With r2SCAN+rVV10, we obtain for the (103) surface of SrSn4Te5 (space group Immm) (ending in half a plane of SrTe over SnTe) an outer atoms move out from slab middle (Te) of 0.01 Å and an outer atoms move out from slab middle (Sr) of -0.07 Å. Calculations on n-type carriers in NbBaF7 (space group P2_1/m) with r2SCAN + spin-orbit coupling (remark: The electrons are so heavy that they may hop rather than move in bands, which the calculation assumes) yield a highest power factor over relaxation time (300 K) of 4.2 ×10¹⁰ W/(m K² s), a highest power factor over relaxation time (600 K) of 2.8 ×10¹⁰ W/(m K² s) and a highest power factor over relaxation time (900 K) of 2.0 ×10¹⁰ W/(m K² s). With DFT-r2SCAN, we obtain for BaCu4SbP2 (space group P4/mmm) a shear modulus of 33.2 GPa, a Young's modulus of 86.5 GPa, a Poisson ratio of 0.30, a density of 6.30 g/cm³, a hydrostatic bulk modulus of 73.7 GPa and a universal anisotropy index of 0.81. With DFT-r2SCAN, we obtain for NbSc5C4 (space group C2/m) a formation energy of -0.7 eV per atom. Calculations on Ba2SeF2 (space group I4/mmm) with DFT-PBEsol yield a shear modulus (Hill average) of 20.37 GPa, a Young's modulus (Hill average) of 53.40 GPa, an elastic constant C11 of 92.40 GPa, an elastic constant C12 of 20.23 GPa and an elastic constant C13 of 28.90 GPa. In the lab, GaTe0.5Se0.5 (alloy, monoclinic, C2/m) shows a band gap of 1.8 eV (nanostructure, photoluminescence). With GW (G0W0 from r2SCAN), we obtain for Ga2TeSe (space group P-3m1) (remark: doubtful: the result may owe much to the strain of another method's geometry) a calculated smallest direct gap of 1.298 eV. Calculations on Zn3Hg2MgTe6 (space group P3m1) (uniaxial strain ε = -2.4% along [0001]) with DFT-PBEsol yield a lowest optical phonon at the zone centre (negative if imaginary) of 15.60 cm⁻¹. With DFT-HSE06, we obtain for Ge on La's site in La3CuGeS7 (space group P63) (remark: further charges may be stable) a transition level above valence band (+1/-1) of 0.53 eV and a transition level below conduction band (+1/-1) of 2.18 eV. Calculations on La3PoI7 (space group P3m1) with r2SCAN+rVV10 yield a band centre from the valence band top (filled shells, I 5p) of -1.67 eV. With r2SCAN+rVV10 shifted to the HSE06 gap, we obtain for C11H12Cl3NO3 (space group P-1) an onset of direct absorption at 1 per μm of 4.96 eV, a calculated onset above band gap of 0.09 eV, an onset of direct absorption at 10 per μm of 5.84 eV, a direct absorption at 589 nm of 0.00 per μm and an efficiency of an ideal solar cell 0.5 μm thick by direct absorption of 0.0 %. Calculations on ScCuSeTe (space group R3m) with SCAN+rVV10 yield a volume of 27 Å³ per atom. Calculations on Rh3Ti (space group P6_3/mmc) with DFT-r2SCAN yield a density of states within about 0.2 eV of the Fermi level of 0.767 states/eV per atom. With DFT-PBEsol, we obtain for BeZn3S2TeSe (space group Amm2) a mean electron effective mass of 0.18 electron masses. With DD-RSH-CAM, we obtain for V_N in Ga7ScN8 (space group Cm) (Wyck. 2a, frac. coords. 0.76 0 0.65) (remark: further charges may be stable) a transition level above valence band (+3/+2) of 0.76 eV, a transition level below conduction band (+3/+2) of 3.00 eV, a transition level above valence band (+2/+1) of 1.09 eV, a transition level below conduction band (+2/+1) of 2.68 eV, a transition level above valence band (+1/0) of 3.37 eV and a transition level below conduction band (+1/0) of 0.40 eV. Calculations on In2SiO5 (space group Pnnm) with DFT-r2SCAN (remark: without LO-TO splitting) yield a highest zone-center phonon frequency of 995 cm⁻¹. With DFT-r2SCAN, we obtain for Al6Ni5O14 (space group Pmma) (temperature: 300) (remark: without scattering by spins) a mean lattice thermal conductivity with one isotope of each element at 300 K by the Boltzmann equation in r2SCAN of 18.13 W/(m K).